DFT results

Formula & Symmetry & Case & Functional & Remark & Result & lab value \\
\hline
Ga (gallium) & Cmce, orthorhombic & at 10 GPa & r2SCAN & without LO-TO splitting & maximum zone-center phonon frequency (no LO-TO splitting) 288 cm-1 & Ga (Cmce) at ambient pressure: highest zone-centre phonon = 246 cm⁻¹ (Raman scattering) \\
Tl2HfBr6 & P21/c & - & r2SCAN+rVV10 & - & mass density 6.21 g/cm³; decomposition energy (negative if stable) -66 meV/atom; cohesive energy per atom 3.62 eV per atom & - \\
ordered Ga0.5Al0.5N & R-3m, rhombohedral & - & PBEsol on HSE06 bands + spin-orbit coupling & - & one-third of the trace of the electron mobility tensor at 300 K 546.8 cm2/V·s; μe in the basal plane at 300 K 520.0 cm2/V·s; μn (∥ c, T = 300 K) 600.2 cm2/V·s; one-third of the trace of the hole mobility tensor at 300 K 42.07 cm2/V·s; μh in the basal plane at 300 K 39.66 cm2/V·s; hole mobility along the c axis at 300 K 46.91 cm2/V·s & Ga0.5Al0.5N (alloy, P63mc): electron mobility = 33.6 cm²/(V s) (film, doped, 1.4e+18 carriers per cm³, 295 K, Hall mobility, van der Pauw Hall effect), electron mobility = 74 cm²/(V s) (film, 4.4e+18 carriers per cm³, n-type, Si-In co-doped); Ga0.5Al0.5N (alloy, wurtzite, P63mc): hole mobility = 2.7 cm²/(V s) (film, 2.2e+17 carriers per cm³, p-type, Mg-doped, on AlN/sapphire template) \\
rutile-type silica & - & - & PBEsol & - & unit-cell parameter a 4.186 Å; cell parameter along the c axis 2.675 Å; mass density 4.257 g/cm³; mean nearest-neighbour (NN) spacing 1.763 Å; shortest Si nearest-neighbour distance 1.763 Å; longest Si bond length in the first coordination shell 1.811 Å & a = 4.179, c = 2.665 Å (stishovite, 298 K, X-ray diffraction), density = 4.287 g/cm³ (stishovite, calculated from cell) \\
Na3H3TeSe2 & P3m1, trigonal & - & r2SCAN+rVV10 & - & ΔEf -0.62 eV per atom & - \\
AuAg & P4/mmm & - & PBEsol & - & transverse acoustic velocity vT in polycrystalline form 1.531 km s⁻¹; Debye temperature from elastic constants 201.4 K & - \\
B2 RhSc & - & - & PBEsol & - & Voigt–Reuss–Hill shear modulus 58.86 GPa; Young's modulus E in the Hill approximation 156.7 GPa; elastic modulus C11 229.1 GPa; elastic modulus C12 116.8 GPa; elastic modulus C44 60.75 GPa; polycrystalline Poisson's ratio ν (Hill average) 0.331 & - \\
CoBF5 & C2/c, monoclinic & double counting: following, kelvin: 600 & PBEsol+DMFT at 600 K, paramagnetic & - & DMFT band gap in the paramagnetic phase 6.0 eV; largest screened local moment along one axis from paramagnetic DMFT 2.9 μB; largest instantaneous local magnetic moment along one axis from DMFT 2.95 μB & - \\
KGaBr4 & P212121 & - & r2SCAN+rVV10 & - & ΔEf -1.35 eV per atom & - \\
wurtzite aluminum nitride & P63mc, hexagonal & at 4 GPa & PBEsol on HSE06 bands + spin-orbit coupling & - & one-third of the trace of the electron mobility tensor at 300 K 705.8 cm2/V·s; μe in the basal plane at 300 K 825.9 cm2/V·s; μn (∥ c, T = 300 K) 465.6 cm2/V·s; one-third of the trace of the hole mobility tensor at 300 K 65.66 cm2/V·s; μh in the basal plane at 300 K 26.87 cm2/V·s; hole mobility along the c axis at 300 K 143.2 cm2/V·s & AlN (P63mc) at ambient pressure: electron mobility = 426 cm²/(V s), hole mobility = 14 cm²/(V s) (298 K); AlN (wurtzite, P63mc) at ambient pressure: hole mobility = 14 cm²/(V s) (300 K, intrinsic), hole mobility = 14 cm²/(V s) (highest value) \\
Bi2Au3K3 & R-3m, rhombohedral & - & r2SCAN+rVV10, averaged at 300 K & - & avg. mh* 0.50 m₀ & - \\
CsBS2 & I4/mcm, tetragonal & - & r2SCAN & - & volume per atom 33.5 Å3/atom & - \\
Ba2SbO4 & C2/m, monoclinic & - & r2SCAN & - & mass density 6.30 g/cm³; decomposition energy (negative if stable) 89 meV/atom; cohesive energy per atom 4.96 eV per atom & - \\
AgSr2LiAs2 & P-6m2, hexagonal & - & r2SCAN+rVV10 & - & highest hole effective mass in any crystal direction 1.12 m₀; separation ΔE between the top valence band and the next lower band at the hole band edge 0.00 eV; electron DOS effective mass m*_DOS (limited) 0.10 m₀ & - \\
V2BeO6 & C2, monoclinic & - & r2SCAN & - & mass density 2.74 g/cm³; decomposition energy (negative if stable) -4 meV/atom; cohesive energy per atom 5.95 eV per atom & - \\
W2Zr & Fd-3m, cubic & - & r2SCAN & - & mass density 13.71 g/cm³; decomposition energy (negative if stable) -135 meV/atom; cohesive energy per atom 7.34 eV per atom; DOS at the Fermi level 0.39 per eV per atom & density = 14.31 g/cm³ (Cu2Mg type) \\
NaInO2 (sodium indate) & R-3m, rhombohedral & +1% uniaxial strain along [0001] & mBJ & - & electron effective mass 0.43 m₀ & - \\
CrAcS3 & R-3c, rhombohedral & - & HSE06 & - & calculated direct band gap 1.53 eV & - \\
W2CrRb2O8 & C2/m, monoclinic & - & r2SCAN & - & mass density 5.52 g/cm³; decomposition energy (negative if stable) 92 meV/atom; cohesive energy per atom 5.63 eV per atom & - \\
rock-salt titanium carbide & - & -0.8% biaxial strain in the (110) plane & rVV10 & - & N(E) within ~0.2 eV of EF 0.151 states/eV per atom; ⟨vF⟩ 5.528 10⁵ m/s; direction-averaged ωp 3.556 eV; direction-averaged ρλ 23.80 10⁻¹⁶ Ω m²; total energy per atom referenced to zero strain 2.263 meV/atom; mean in-plane normal stress in the tension-positive convention -4.301 GPa & - \\
Fe2CuNaS4 & P-1, triclinic & - & r2SCAN & - & largest atom-resolved magnetic moment 3.35 μB; magnetisation μ0M 0.00 T; energy gain of the FM state over the most stable alternative spin configuration -403 meV per magnetic atom & - \\
Al4ZnPd & I222, orthorhombic & Mg substituting for Zn, under -1.2% of biaxial strain in the (100) plane, 1 in 4 & AM05 & doubtful: it includes the strain energy of another functional's geometry & substitution energy E_sub 0.91 eV & - \\
marcasite-type ruthenium dinitride & - & - & PBE & - & shear modulus G 170 GPa; Young modulus 426 GPa & - \\
SnNa5Sb & R3m, rhombohedral & - & PBE & - & volume per atom 27.7 Å3/atom & - \\